{"formula": "clinosafflorite (CoAs2)", "case": "conduction electrons", "xc": "HSE06 + SOC", "Seebeck coefficient at 300 K and a carrier concentration of 1e+18 cm⁻³ [μV K⁻¹]": -499, "Seebeck coefficient at 300 K and a carrier concentration of 1e+19 cm⁻³ [μV K⁻¹]": -321, "Seebeck coefficient at 300 K and a carrier concentration of 1e+20 cm⁻³ [μV K⁻¹]": -182, "Seebeck coefficient at 300 K and a carrier concentration of 1e+21 cm⁻³ [μV K⁻¹]": -85}
{"formula": "AgCo(SO4)2", "sg": "C2/m", "xc": "r2SCAN+U", "principal component of the electric field gradient at the sulfur site [×10²¹ V/m²]": 0.31, "quadrupole asymmetry parameter for sulfur": 0.62, "S NQCC (absolute value) [MHz]": 0.528, "maximum sulfur nuclear quadrupole resonance (NQR) frequency [MHz]": 0.280}
{"formula": "Ca3Pd2As4", "sg": "C2/m", "xc": "r2SCAN", "interband part of Im ε(ω) at a photon energy of 3 eV": 11, "interband part of Im ε(ω) at a photon energy of 5 eV": 7.5}
{"formula": "TbB6", "sg": "Pm-3m", "case": "(111) facet, outermost layer 3 B, subsurface Tb", "xc": "r2SCAN", "isotropic part of the surface stress tensor (positive for tension) [N/m]": 0.8}
{"formula": "CuCr2SnO6", "sg": "R3", "xc": "SevenNet-0 (machine-learned potential)", "cell volume per atom [A^3/atom]": 11.1}
{"formula": "beta-cristobalite SiO2", "sg": "I-42d", "case": "under +1.5% shear between [110] and [001]", "xc": "PET-OMat-S+D3(BJ) (machine-learned potential)", "minimum optical phonon frequency ω_min at the Γ point (imaginary modes negative) [1/cm]": 154.9}
{"formula": "C14 Laves phase TiCr2", "xc": "revTPSS", "magnetization M [μB/atom]": 0.00}
{"formula": "Rb2CuCl4·2H2O", "sg": "P4_2/mnm", "xc": "r2SCAN+U", "spin splitting between the valence band edges [eV]": 0.35, "width of the fully spin-polarized energy window above the CBM [eV]": 3.35}
{"formula": "Ni3Pd2Au", "sg": "P-1", "case": "(001) facet", "xc": "r2SCAN", "surface formation energy [J/m2]": 1.22}
{"formula": "Na2BiSnCl8", "sg": "P2/m", "xc": "r2SCAN+rVV10", "m_h* along [101] [m0]": 3.5, "b-axis hole mass m_h,b [m0]": 14, "hole effective mass at 2° from [10−1] [m0]": 22}
{"formula": "MgTe3O8", "sg": "C2/c", "xc": "r2SCAN", "non-SOC r2SCAN band gap [eV]": 2.78}
{"formula": "RbSc(SeO3)2", "sg": "P63mc", "xc": "revPBE+D3", "cell volume per atom [A^3/atom]": 17.0, "lab value": "volume = 16.57 Å³/atom (298 K, diffraction)"}
{"formula": "MgZn2-type CrBe2", "case": "600 K", "xc": "r2SCAN", "median MFP of heat-carrying phonons [nm]": 41, "median group velocity v_g of the heat carriers [km/s]": 5.4, "τ_median of heat-conducting phonons [ps]": 7.5}
{"formula": "RbAg3F6", "sg": "Cmmm", "xc": "PBEsol", "electronic density of states near the Fermi level (within about 0.2 eV) [states/eV per atom]": 0.411}
{"formula": "Cs6OCl4", "sg": "R-3c", "case": "conduction electrons", "xc": "HSE06 + SOC", "maximum power factor per unit relaxation time (PF/τ) at 300 K [×10¹⁰ W/(m K² s)]": 2.6, "maximum power factor per unit relaxation time (PF/τ) at 600 K [×10¹⁰ W/(m K² s)]": 7.1, "maximum power factor per unit relaxation time (PF/τ) at 900 K [×10¹⁰ W/(m K² s)]": 13}
{"formula": "scheelite-type NaIO4", "xc": "r2SCAN", "elastic stiffness C11 [GPa]": 62.2, "elastic stiffness C12 [GPa]": 20.4, "elastic stiffness C13 [GPa]": 21.5, "elastic stiffness C33 [GPa]": 54.8, "elastic stiffness C44 [GPa]": 16.7, "elastic stiffness C66 [GPa]": 20.4}
{"formula": "Sc2RuAl", "sg": "Fm-3m", "xc": "r2SCAN", "crystal density [g/cm³]": 5.11, "E_compound − E_competing phases [meV atom⁻¹]": 64, "cohesive energy per atom [eV/atom]": 5.04, "DOS at E_F [per eV per atom]": 0.54}
{"formula": "Pd2Ni12Ge7", "sg": "P-6", "xc": "optB88-vdW", "electronic density of states near the Fermi level (within about 0.4 eV) [states/eV per atom]": 0.429}
{"formula": "Mg2SiSe4", "sg": "Pnma", "case": "V_Se defect, Wyckoff position 8d at (0.17, 0.52, 0.25)", "xc": "DD-RSH-CAM", "remark": "further charges may be stable", "E(+2/+1) - E_VBM [eV]": 1.34, "E_CBM - E(+2/+1) [eV]": 2.23, "E(+1/0) - E_VBM [eV]": 1.59, "donor ionization energy (+1/0) [eV]": 1.98}
{"formula": "ZnAl2SnN4", "sg": "Pm", "xc": "r2SCAN", "remark": "doubtful", "average high-frequency dielectric constant": 5.429, "directionally averaged long-wavelength refractive index": 2.330}
{"formula": "Rb2InPuBr6", "sg": "P21/c", "xc": "r2SCAN+U", "local magnetic moment on Pu [Bohr magnetons]": 4.81}
{"formula": "Cs2MnAuBr6", "sg": "I4/mmm", "xc": "r2SCAN+U+rVV10", "average QTAIM atomic volume of Cs [Å³]": 37.9, "average QTAIM atomic volume of Mn [Å³]": 12.0, "average QTAIM atomic volume of Au [Å³]": 21.1, "average QTAIM atomic volume of Br [Å³]": 35.0}
{"formula": "Rb6Cu4Pd5S12", "sg": "C2/m", "xc": "r2SCAN+rVV10", "ΔH_f [eV/atom]": -0.75}
{"formula": "SrSi2-type BaSi2", "case": "conduction electrons", "xc": "r2SCAN + SOC", "remark": "The undoped crystal's own electrons and holes change the coefficient by 10 μV/K or more up to 10¹⁹ per cm³ at 300 K, up to 10²⁰ at 600 K and up to 10²¹ at 900 K, and the second set's often at heavier doping and lower temperature too. Those values, of which some even have their sign reversed, hang on the gap, and on giving electrons and holes the same relaxation time. r2SCAN usually makes a gap too narrow. HSE06 gives these bands a gap of 0.36 eV", "maximum power factor per unit relaxation time (PF/τ) at 300 K [×10¹⁰ W/(m K² s)]": 18, "maximum power factor per unit relaxation time (PF/τ) at 600 K [×10¹⁰ W/(m K² s)]": 41, "maximum power factor per unit relaxation time (PF/τ) at 900 K [×10¹⁰ W/(m K² s)]": 51}
{"formula": "CoAuSb6", "sg": "C2/m", "xc": "r2SCAN+rVV10", "average QTAIM atomic volume of Co [Å³]": 13.9, "average QTAIM atomic volume of Au [Å³]": 24.3, "average QTAIM atomic volume of Sb [Å³]": 27.7}
{"formula": "Mo(110) on Ga-ended Ti2GaC(0001) (211 MAX structure)", "xc": "r2SCAN+rVV10", "W_sep [J/m2]": 4.09, "interfacial work of adhesion (bounded above by 2γ of the metal) [J/m2]": 4.09, "contact angle (CA) [°]": 78, "separation between the metal and substrate slabs [angstrom]": 2.20}
{"formula": "ScNiIrAl", "sg": "F-43m", "case": "193Ir Mössbauer parameters", "xc": "r2SCAN", "isomer shift (IS) at the Ir site relative to Ir metal [mm/s]": 1.17, "quadrupole splitting ΔE_Q of Ir [mm/s]": 0.00}
{"formula": "Ti5Si", "sg": "R32", "case": "C_i defect", "xc": "r2SCAN", "binding energy (BE) of one additional C atom [eV]": 0.42, "lattice volume expansion due to a single carbon interstitial [Å³]": 6.9, "C-induced change in net cell magnetic moment (one atom added) [Bohr magnetons]": 0.00}
{"formula": "Zn3O(SO4)2", "sg": "P21/m", "xc": "r2SCAN", "remark": "has imaginary modes", "ion-clamped dielectric constant": 2.81, "lattice contribution to the static dielectric constant": 7.09, "refractive index": 1.68, "birefringence": 0.020, "electronic zero-frequency reflectivity R(0)": 0.064, "α_e [Å³ per formula unit]": 15.5}
{"formula": "TaVO4", "sg": "Cmmm", "xc": "r2SCAN+U", "mean atoms-in-molecules (AIM) charge on Ta [e]": 3.04, "mean atoms-in-molecules (AIM) charge on V [e]": 2.02, "mean atoms-in-molecules (AIM) charge on O [e]": -1.26}
{"formula": "HfTa3Co2", "sg": "Fmm2", "xc": "r2SCAN", "mean atoms-in-molecules (AIM) charge on Hf [e]": 1.23, "mean atoms-in-molecules (AIM) charge on Ta [e]": 0.50, "mean atoms-in-molecules (AIM) charge on Co [e]": -1.37}
{"formula": "TlTcBr6", "sg": "C2/m", "xc": "r2SCAN+rVV10 shifted to the HSE06 gap", "computed offset of the absorption onset above the band gap [eV]": 0.00, "threshold energy for direct absorption of 10 per micrometer [eV]": 0.75, "ideal solar cell efficiency for a 0.5 μm thick absorber with direct absorption only [%]": 19.7}